Computed values

| Formula | Symmetry | Theory | Result | experiment |
|---|---|---|---|---|
| Ta4Fe4Si7 | I4/mmm, tetragonal | r2SCAN meta-GGA | convex hull distance ΔE_hull 0.0 meV per atom; cohesive energy per atom 6.02 eV atom⁻¹; Fermi-level density of states 0.45 per eV per atom; unenhanced Sommerfeld coefficient γ 15.8 mJ/(mol K²); crystal density 9.69 g/cm³; energy of formation including the spin-orbit interaction -0.474 eV atom⁻¹ | - |
| TaRuIrZn | F-43m, cubic | r2SCAN meta-GGA | convex hull distance ΔE_hull 0.0 meV per atom; cohesive energy per atom 6.30 eV atom⁻¹; Fermi-level density of states 0.06 per eV per atom; unenhanced Sommerfeld coefficient γ 0.60 mJ/(mol K²); crystal density 15.32 g/cm³; energy of formation including the spin-orbit interaction -0.593 eV atom⁻¹ | - |
| Ba2AlIr3O12 | R-3m, rhombohedral | r2SCAN meta-GGA | convex hull distance ΔE_hull 77 meV per atom; cohesive energy per atom 5.16 eV atom⁻¹; Fermi-level density of states 0.11 per eV per atom; unenhanced Sommerfeld coefficient γ 4.5 mJ/(mol K²); crystal density 7.24 g/cm³; energy of formation including the spin-orbit interaction -1.666 eV atom⁻¹ | - |
| TiTa5Mo6 | Immm | r2SCAN meta-GGA | convex hull distance ΔE_hull 22 meV per atom; cohesive energy per atom 6.69 eV atom⁻¹; Fermi-level density of states 0.88 per eV per atom; unenhanced Sommerfeld coefficient γ 25.0 mJ/(mol K²); crystal density 12.82 g/cm³; energy of formation including the spin-orbit interaction -0.170 eV atom⁻¹ | - |
| CuCoTiS4 | Imma | r2SCAN meta-GGA | convex hull distance ΔE_hull 32 meV per atom; cohesive energy per atom 4.49 eV atom⁻¹; Fermi-level density of states 0.03 per eV per atom; unenhanced Sommerfeld coefficient γ 0.56 mJ/(mol K²); crystal density 4.29 g/cm³ | - |
| V3AsN | Cmcm, orthorhombic | r2SCAN meta-GGA | convex hull distance ΔE_hull 61 meV per atom; cohesive energy per atom 5.19 eV atom⁻¹; Fermi-level density of states 0.60 per eV per atom; unenhanced Sommerfeld coefficient γ 7.05 mJ/(mol K²); crystal density 6.62 g/cm³ | - |
| Ca2Au2Sn | Immm | r2SCAN meta-GGA | convex hull distance ΔE_hull 27 meV per atom; cohesive energy per atom 3.66 eV atom⁻¹; Fermi-level density of states 0.27 per eV per atom; unenhanced Sommerfeld coefficient γ 3.20 mJ/(mol K²); crystal density 8.03 g/cm³; energy of formation including the spin-orbit interaction -0.805 eV atom⁻¹ | - |
| Sc2ZrRh3Ge3 | Amm2, orthorhombic | r2SCAN meta-GGA | convex hull distance ΔE_hull 3 meV per atom; cohesive energy per atom 5.67 eV atom⁻¹; Fermi-level density of states 0.49 per eV per atom; unenhanced Sommerfeld coefficient γ 10.35 mJ/(mol K²); crystal density 7.92 g/cm³ | - |
| VMnRuIr | F-43m, cubic | r2SCAN meta-GGA | convex hull distance ΔE_hull 8 meV per atom; cohesive energy per atom 5.75 eV atom⁻¹; Fermi-level density of states 0.27 per eV per atom; unenhanced Sommerfeld coefficient γ 2.52 mJ/(mol K²); crystal density 12.12 g/cm³; energy of formation including the spin-orbit interaction -0.414 eV atom⁻¹ | - |
| Ti20Ge9Sb3 | Pm, monoclinic | r2SCAN meta-GGA | convex hull distance ΔE_hull 31 meV per atom; cohesive energy per atom 4.94 eV atom⁻¹; Fermi-level density of states 0.68 per eV per atom; unenhanced Sommerfeld coefficient γ 51.5 mJ/(mol K²); crystal density 6.13 g/cm³; energy of formation including the spin-orbit interaction -0.684 eV atom⁻¹ | - |
| perovskite SrOsO3 | Pnma, orthorhombic | r2SCAN meta-GGA | convex hull distance ΔE_hull 70 meV per atom; cohesive energy per atom 5.62 eV atom⁻¹; Fermi-level density of states 0.22 per eV per atom; unenhanced Sommerfeld coefficient γ 2.60 mJ/(mol K²); crystal density 8.78 g/cm³; energy of formation including the spin-orbit interaction -1.948 eV atom⁻¹ | - |
| Ag3IrCl2F6 | C2/m, monoclinic | r2SCAN meta-GGA | convex hull distance ΔE_hull 0.0 meV per atom; cohesive energy per atom 3.27 eV atom⁻¹; Fermi-level density of states 0.07 per eV per atom; unenhanced Sommerfeld coefficient γ 2.0 mJ/(mol K²); crystal density 5.77 g/cm³; energy of formation including the spin-orbit interaction -1.314 eV atom⁻¹ | - |
| RbLi2MoBr8 | P-1 | r²SCAN+U+rVV10 | convex hull distance ΔE_hull 138 meV per atom; Fermi-level density of states 0.26 per eV per atom; unenhanced Sommerfeld coefficient γ 7.4 mJ/(mol K²); crystal density 3.99 g/cm³ | - |
| La6Cu5Ga | Cmmm, orthorhombic | r2SCAN meta-GGA | convex hull distance ΔE_hull 60 meV per atom; cohesive energy per atom 4.02 eV atom⁻¹; Fermi-level density of states 0.71 per eV per atom; unenhanced Sommerfeld coefficient γ 20.0 mJ/(mol K²); crystal density 6.85 g/cm³ | - |
| Ca6IrZn | Amm2, orthorhombic | r2SCAN meta-GGA | convex hull distance ΔE_hull 22 meV per atom; cohesive energy per atom 2.86 eV atom⁻¹; Fermi-level density of states 0.67 per eV per atom; unenhanced Sommerfeld coefficient γ 12.56 mJ/(mol K²); crystal density 3.26 g/cm³; energy of formation including the spin-orbit interaction -0.206 eV atom⁻¹ | - |
| MgAg3Ga3 | R-3, rhombohedral | r2SCAN meta-GGA | convex hull distance ΔE_hull 51 meV per atom; cohesive energy per atom 2.72 eV atom⁻¹; Fermi-level density of states 0.22 per eV per atom; unenhanced Sommerfeld coefficient γ 3.64 mJ/(mol K²); crystal density 6.94 g/cm³ | - |
| Ba6In2O | Fm-3m, cubic | r2SCAN meta-GGA | convex hull distance ΔE_hull 57 meV per atom; cohesive energy per atom 3.08 eV atom⁻¹; Fermi-level density of states 1.02 per eV per atom; unenhanced Sommerfeld coefficient γ 21.51 mJ/(mol K²); crystal density 5.01 g/cm³ | - |
| Ba2IrCuGa6 | R-3m, rhombohedral | r2SCAN meta-GGA | convex hull distance ΔE_hull 64 meV per atom; cohesive energy per atom 3.66 eV atom⁻¹; Fermi-level density of states 0.42 per eV per atom; unenhanced Sommerfeld coefficient γ 9.8 mJ/(mol K²); crystal density 7.14 g/cm³; energy of formation including the spin-orbit interaction -0.447 eV atom⁻¹ | - |
| CaPt4Bi12 | Im-3, cubic | r²SCAN+rVV10 | convex hull distance ΔE_hull 61 meV per atom; cohesive energy per atom 3.61 eV atom⁻¹; Fermi-level density of states 0.51 per eV per atom; unenhanced Sommerfeld coefficient γ 20.4 mJ/(mol K²); crystal density 11.35 g/cm³; energy of formation including the spin-orbit interaction -0.174 eV atom⁻¹ | - |
| Y6Zn5Sn | Cmmm, orthorhombic | r2SCAN meta-GGA | convex hull distance ΔE_hull 45 meV per atom; cohesive energy per atom 3.40 eV atom⁻¹; Fermi-level density of states 0.80 per eV per atom; unenhanced Sommerfeld coefficient γ 22.7 mJ/(mol K²); crystal density 5.80 g/cm³; energy of formation including the spin-orbit interaction -0.459 eV atom⁻¹ | - |
| CrAs | P6_3/mmc, hexagonal | r2SCAN meta-GGA | convex hull distance ΔE_hull 0.0 meV per atom; cohesive energy per atom 3.58 eV atom⁻¹; Fermi-level density of states 0.32 per eV per atom; unenhanced Sommerfeld coefficient γ 1.54 mJ/(mol K²); crystal density 6.31 g/cm³ | CrAs (B31 (MnP type), Pnma): density = 6.81 g/cm³; CrAs (MnP type, Pnma): Sommerfeld coefficient = 9.1 mJ/(mol K²) (polycrystal, specific heat) |
| chi-phase Ti5Re24 | - | r2SCAN meta-GGA | convex hull distance ΔE_hull 0.0 meV per atom; cohesive energy per atom 7.31 eV atom⁻¹; Fermi-level density of states 0.87 per eV per atom; unenhanced Sommerfeld coefficient γ 59.4 mJ/(mol K²); crystal density 17.7 g/cm³; energy of formation including the spin-orbit interaction -0.253 eV atom⁻¹ | Sommerfeld coefficient = 111.9 mJ/(mol K²) (from the heat capacity, on a polycrystal) |
| Ti5Ir6Zn | Immm, orthorhombic | r2SCAN meta-GGA | convex hull distance ΔE_hull 24 meV per atom; cohesive energy per atom 6.52 eV atom⁻¹; Fermi-level density of states 0.72 per eV per atom; unenhanced Sommerfeld coefficient γ 20.3 mJ/(mol K²); crystal density 13.79 g/cm³; energy of formation including the spin-orbit interaction -0.870 eV atom⁻¹ | - |
| ZrVSb | I4/mmm | r2SCAN meta-GGA | convex hull distance ΔE_hull 14 meV per atom; cohesive energy per atom 4.87 eV atom⁻¹; Fermi-level density of states 0.61 per eV per atom; unenhanced Sommerfeld coefficient γ 4.29 mJ/(mol K²); crystal density 7.36 g/cm³; energy of formation including the spin-orbit interaction -0.567 eV atom⁻¹ | - |